First-principles data

Zn3CdMg2Te6 (No. 1) by hybrid DFT (HSE06) => calculated widest DOS gap near the Fermi level E_F 2.316 eV, calculated E_gap (HOMO-LUMO) 2.316 eV
MnRbO6I (No. 149), neutral H_{i} center, 27-atom supercell by B3LYP (remark: doubtful) => calculated widest DOS gap near the Fermi level E_F 1.965 eV
ordered HfS0.5Se1.5, As_{S} center in a sheet, 25% As substitution by hybrid DFT (HSE06) => calculated widest DOS gap near the Fermi level E_F 1.090 eV, calculated E_gap (HOMO-LUMO) 0.000 eV
Zn5HgS3Se3 (No. 25), neutral Vac_{Se} center (site 1 of 3), 24-atom supercell by hybrid DFT (HSE06) => calculated widest DOS gap near the Fermi level E_F 2.403 eV, calculated E_gap (HOMO-LUMO) 2.403 eV
Ga7P5Sb2 (No. 8), In_{Ga} center (site 3 of 7), site fraction 1/21 by r²SCAN0 => calculated widest DOS gap near the Fermi level E_F 1.443 eV, calculated E_gap (HOMO-LUMO) 1.443 eV
Co2B2O5 (P-1) by r²SCAN+rVV10 => calculated widest DOS gap near the Fermi level E_F 1.429 eV, calculated E_gap (HOMO-LUMO) 1.429 eV
Cu2AgPS4 (No. 31), Co_{Ag} center, site fraction 1/4 by DFT (r2SCAN) => calculated widest DOS gap near the Fermi level E_F 0.803 eV, calculated E_gap (HOMO-LUMO) 0.803 eV
Pb4CaS5 (No. 71), neutral Vac_{S} center (site 1 of 3), 30-atom supercell by DD-RSH-CAM => calculated widest DOS gap near the Fermi level E_F 0.878 eV, calculated E_gap (HOMO-LUMO) 0.878 eV
CoAgRb2Cl6 (No. 225), neutral Vac_{Ag} center, 40-atom supercell by DD-r²SCANH (remark: doubtful: the k-mesh, or the interpolation on it, may be too coarse) => calculated widest DOS gap near the Fermi level E_F 0.867 eV, calculated E_gap (HOMO-LUMO) 0.867 eV
BiScSr2O6 (No. 14) by hybrid DFT (HSE06) => calculated widest DOS gap near the Fermi level E_F 3.689 eV, calculated E_gap (HOMO-LUMO) 3.689 eV
Zn6S3Se2Te (No. 8) by r²SCAN0+SOC => calculated widest DOS gap near the Fermi level E_F 2.845 eV, calculated E_gap (HOMO-LUMO) 2.845 eV
AlGa2N3 (No. 115), neutral Vac_{N} center (site 1 of 3), 48-atom supercell by r²SCAN0 (remark: doubtful) => calculated widest DOS gap near the Fermi level E_F 2.182 eV, total spin moment m_s of the cell 1 μB [experiment: AlGa2N3 (alloy, P63mc): band gap 4.09 eV (film, photoluminescence peak)]
ordered GaP0.75As0.25 (No. 160), neutral P_{As} center (site 1 of 2), 48-atom supercell by GW (G0W0 from r²SCAN) => calculated widest DOS gap near the Fermi level E_F 1.874 eV, calculated E_gap (HOMO-LUMO) 1.874 eV [experiment: GaP0.75As0.25 (alloy, F-43m): band gap 2.12 eV (300 K, indirect, single-crystal epitaxial film, optical measurement)]
PbCaLi2Cl6 (No. 146) by hybrid DFT (HSE06) => calculated widest DOS gap near the Fermi level E_F 5.253 eV, calculated E_gap (HOMO-LUMO) 5.253 eV
ReO3-type WO3, Re_{W} center, 11.1% Re substitution by PBE0 (remark: doubtful: the cells may differ in a second way, such as a distortion that only some of them made, so their differences needn't come from the stated change) => calculated widest DOS gap near the Fermi level E_F 1.793 eV [experiment: undoped WO3 (phase not stated): band gap 2.8 eV (orthorhombic)]
demicheleite-(Cl) (BiSCl), Mg_{Bi} center, 25% Mg substitution by evGW@r²SCAN => calculated widest DOS gap near the Fermi level E_F 1.424 eV, calculated E_gap (HOMO-LUMO) 1.073 eV [experiment: undoped BiSCl (Pnma): band gap 1.9 eV (powder)]